Within hybrid DFT (HSE06), Ag4Co3IrTe8 (R-3m) (remark: doubtful) is found to have a calculated E_gap of 0.25 eV.
Within G0W0+BSE, a nanosheet of AgHS (Aem2, #39) (2-layer) is found to have a ground-state direct-exciton binding energy of 0.635 eV and an E_opt (first bright exciton) of 2.952 eV.
Within DFT (r2SCAN), Pd5CaSb3 (Cmcm, #63) is found to have a ⟨V_Bader⟩(Ca) of 16.2 Å^3, a ⟨V_Bader⟩(Pd) of 19.4 Å^3 and a ⟨V_Bader⟩(Sb) of 25.2 Å^3.
In2Au2CuMgY3 (Amm2, #38) was studied in DFT (r2SCAN), where its C44 equals 41.7 GPa, its C55 equals 58.0 GPa and its C66 equals 58.7 GPa.
Within r2SCAN and r2SCAN+rVV10, CaSb2F12 (C2, #5) (remark: signs depend on the cell's orientation) is found to have a Pockels coefficient r61 of -0.67 pm/V, a Pockels coefficient r22 of 0.59 pm/V, a Pockels coefficient r12 of -0.56 pm/V, a Pockels coefficient r41 of 0.11 pm/V, a Pockels coefficient r52 of -0.10 pm/V and a Pockels coefficient r32 of -0.07 pm/V.
Within r2SCAN+rVV10, the hexagonal HfB2(0001)/hexagonal AlN(0001)A interface (remark: this method failed a lab check: work of separation) is found to have a work of separation (WoS) of 4.61 J/m².
the cubic Laves phase YRh2(111)/cubic NiAl(111) interface was studied in r2SCAN+rVV10, where its work of separation (WoS) equals 3.72 J/m², its minimum interfacial distance equals 2.28 angstrom and its work function of YRh2 minus that of NiAl equals -0.899 eV.
Within r2SCAN+rVV10, P-3m1 ZrS2(0001) on Pnma GeS(100) is found to have a work of separation (WoS) of 0.32 J/m², a minimum interfacial distance of 3.17 angstrom and an interface dipole Δ of 0.41 eV.
Within r2SCAN+rVV10, MgBi2Se4 (Fd-3m, #227) is found to have an EFG tensor eigenvalue Vzz for Bi of -2.28 ×10²¹ V/m², a ηQ(Bi) of 0.00, an unsigned quadrupole coupling constant (QCC) of Bi of 23.3 MHz, a highest-frequency Bi NQR line of 3.88 MHz, an EFG tensor eigenvalue Vzz for Mg of 0.00 ×10²¹ V/m² and an EFG tensor eigenvalue Vzz for Se of 4.07 ×10²¹ V/m².
Within r2SCAN+rVV10, the trigonal SiO2(10-10)/rhombohedral Fe2O3(01-12) interface is found to have a minimum interfacial distance of 1.63 angstrom.
A configurationally random alloy of Y2.167Dy0.833Co2Ge4 (C2/m, #12) was studied in DFT (r2SCAN), where its mean atomic volume equals 18.8 Å³/atom.
Si replacing Te in wurtzite MgTe (1/18 substitution) was studied in DFT-PBEsol, where its net μ_spin per cell equals 2 μ_B and its largest on-site spin moment equals 0.698 μ_B.
Within r2SCAN+rVV10 shifted to the HSE06 gap, Ga2SrTe2Se2 (Cccm, #66) is found to have a static refractive index n(0) of 2.63, a high-frequency relative permittivity of 6.91, an index of refraction at 589 nm of 2.90, a birefringence in the long-wavelength limit of 0.374, a refractive-index anisotropy at 589 nm of 0.508 and an absorption threshold for vertical transitions at α = 1 μm⁻¹ of 2.70 eV.
Within DFT (r2SCAN), Pb3Mn4Ba2Ge (Amm2, #38) (remark: not the ground state) is found to have a mean atomic volume of 27.3 Å³/atom.
Mg2BaO3 (Immm, #71) was studied in DFT (r2SCAN), where its a-axis lattice thermal conductivity at room temperature (r2SCAN, phonon BTE) equals 9.64 W/m-K, its κph(300 K) parallel to b from the Peierls–Boltzmann equation at the r²SCAN level equals 11.16 W/m-K, its r2SCAN BTE lattice thermal conductivity along c at room temperature equals 7.92 W/m-K, its cutoff MFP giving half of the total lattice thermal conductivity at room temperature by the BTE with the r2SCAN meta-GGA equals 12.2 nm, its κL (avg., isotopically pure, 300 K, r2SCAN-BTE) equals 9.77 W/m-K and its four-phonon scattering fraction for heat-carrying modes at room temperature from the Boltzmann transport equation with r2SCAN equals 6.9 %.
Sn2Pt (I4/mcm, #140) was studied in DFT (r2SCAN), where its mean atomic volume equals 21.1 Å³/atom. Experimentally, Sn2Pt (Fm-3m) has a volume of 22.19 Å³/atom (diffraction).
Bi2PtO6 (P321) was studied in PET-MAD, harmonic, on a structure that the potential relaxed and DFT didn't, where its MLIP-predicted lowest ω_opt(Γ) (< 0 if imaginary) equals 68 cm-1, its maximum phonon frequency at Γ from a machine-learned interatomic potential (no NAC) equals 624 cm-1, its lowest cell-doubling zone-boundary phonon frequency (MLIP, imaginary modes shown as negative) equals 35 cm-1, its imaginary soft-mode frequency from an ML potential (most negative value, 0 if none) equals 0 cm-1, its phonon ω_max (MLIP) equals 625 cm-1 and its mean phonon frequency ⟨ω⟩ (MLIP) equals 309 cm-1.
Sr3Ba3Sb2P4 (P-62m, #189) was studied in r2SCAN+rVV10 shifted to the HSE06 gap, where its refractive index perpendicular to the c axis at 589 nm equals 2.98 and its real part of the refractive index for E ∥ c at 589 nm equals 5.72.
Within r2SCAN+U, BiAuEuSr (F-43m, #216) is found to have a site-averaged Eu spin moment (incl. induced contributions) of 6.98 μ_B.
Within DFT (r2SCAN), ordered Hf0.8Zr0.2Co (P4/mmm, #123) is found to have a net magnetization of 0.49 Bohr magnetons per atom.
Within DFT-PBEsol, MoCrF6 (R-3, #148) is found to have a length of lattice vector a of 5.046 angstrom, a c lattice constant of 13.76 angstrom, a volumetric mass density of 4.300 g/cm³ and a mean nearest-neighbor separation of 1.946 angstrom.
Within DFT (r2SCAN), amorphous aluminum scandium silicon oxide (Sc/(Al+Sc+Si) = 0.3, Si/(Al+Sc+Si) = 0.23) (remark: a learned potential made the glass) is found to have a form. energy of -3.235 eV atom⁻¹.
A neutral Sc vacancy defect (next to 5 Cl and 1 Ni) in NiSc7Cl12 (R-3, #148) (cell size N_atoms = 40) was studied in optPBE-vdW, where its net μ_spin per cell equals 1 μ_B and its largest on-site spin moment equals 0.366 μ_B.
Within DFT (r2SCAN), Zn3Cu2Ti3 (Immm, #71) is found to have a Ti 3d projected DOS at the Fermi level (states/eV per Ti atom) of 1.04, a Cu 3d projected DOS at the Fermi level (states/eV per Cu atom) of 0.14 and a Zn 3d projected DOS at the Fermi level (states/eV per Zn atom) of 0.012.
AlScMnS4 (Imma, #74) was studied in DFT (r2SCAN), where its B/G equals 2.19, its speed of longitudinal sound waves equals 6.73 km/s, its transverse speed of sound equals 3.58 km/s, its Debye-averaged speed of sound equals 4.00 km/s, its Debye temp. equals 440 K and its lower limit of lattice thermal conductivity equals 1.1 W/m-K.
tetragonal KBH4 was studied in DFT (r2SCAN), where its mn* parallel to the (001) plane equals 0.68 m_e and its electron mass parallel to the c-axis equals 0.62 m_e.
Ti replacing Hf in amorphous HfO2 (site average) was studied in DFT (r2SCAN) (remark: the same calculation in HSE06 failed its lab check; a learned potential made the glass), where its transition level ε(1+/0) measured from the VBM equals 0.07 eV, its transition level ε(0/1-) measured from the VBM equals 3.34 eV and its transition level ε(1-/2-) measured from the VBM equals 4.30 eV.
Within r2SCAN+rVV10, PaSeSBr (P3m1, #156) is found to have a nearest-neighbour Pa–S distance of 2.65 angstrom, a nearest-neighbour Pa–Br distance of 2.75 angstrom and a nearest-neighbour Pa–Se distance of 2.91 angstrom.
Within HSE06 + SOC, Sb2Se3 (Fdd2, #43) is found to have an intrinsic a-axis thermopower at room temperature of -159 uV/K, an intrinsic a-axis thermopower at 600 K of -110 uV/K, an intrinsic a-axis thermopower at 900 K of -123 uV/K, an undoped b-axis Seebeck coefficient at room temperature of -58 uV/K, an undoped b-axis Seebeck coefficient at 600 K of -33 uV/K and an undoped b-axis Seebeck coefficient at 900 K of -34 uV/K.
Ti4Sn3SrO12 (Amm2, #38) (-0.5% [010] uniaxial strain) was studied in DFT (r2SCAN), where its calculated E_gap equals 1.53 eV.
the monoclinic TaSb2(20-1)/cubic BaTe(100) interface was studied in r2SCAN+rVV10 (remark: this method failed a lab check: work of separation), where its work of separation (WoS) equals 0.46 J/m².
the a-Ga2O3/SiGe3 interface was studied in dielectric-dependent PBE0 (remark: a learned potential made the glass; this method failed its lab check), where its calculated insulator band gap equals 4.686 eV.